DFT-r2SCAN predicts that AgAuSc2 in Fm-3m has an ε′(633 nm) of -2.2 and an absorptive part ε2 of the complex permittivity for 633 nm light of 5.4.
r²SCAN+rVV10 predicts that LaCuO3(01-12) (R-3c) on a GaN(11-20) (P63mc) substrate (remark: this method failed a lab check: work of separation) has a work of separation of 2.82 J/m2.
DFT-r2SCAN predicts that Be2SnSiAs4 in I-4 (remark: signs depend on the cell's orientation) has a SHG coefficient d14 of 37.8 pm/V and a SHG coefficient d31 of -7.99 pm/V.
DFT-PBEsol gives K2NiF4-type Ca2SiO4 in I4/mmm (at 4 GPa) a volume of 10.3 A^3/atom. In the lab, Ca2SiO4 (P21/c) at ambient pressure shows a volume of 12.38 Å³/atom (diffraction).
DFT-r2SCAN predicts that monoclinic ClKO3 has an elastic stiffness C44 of 7.0 GPa, an elastic stiffness C55 of 8.6 GPa, an elastic stiffness C66 of 17.5 GPa, an elastic stiffness C15 of 2.7 GPa, an elastic stiffness C25 of 0.7 GPa and an elastic stiffness C35 of 6.3 GPa.
r²SCAN+rVV10 predicts that Ag2Cl8OsTl in P-1 has a distance between the nearest osmium and chlorine atoms of 2.30 Å, a distance between the nearest silver and chlorine atoms of 2.51 Å and a distance between the nearest thallium and chlorine atoms of 3.16 Å.
r²SCAN with HSE06 band edges gives N on O's site in ZnGaAlO4 in Imma (site 8i at 0.23 0.25 0.02) a (2+/3+) triple donor level below the conduction band of 4.81 eV, a (-/0) acceptor level above the valence band of 2.18 eV and a (-/0) acceptor level below the conduction band of 2.92 eV.
MACE-MPA-0 (machine-learned potential) gives Co3Fe2IrTi6 in I4mm (-4.5% (110) biaxial strain) a volume of 13.1 A^3/atom.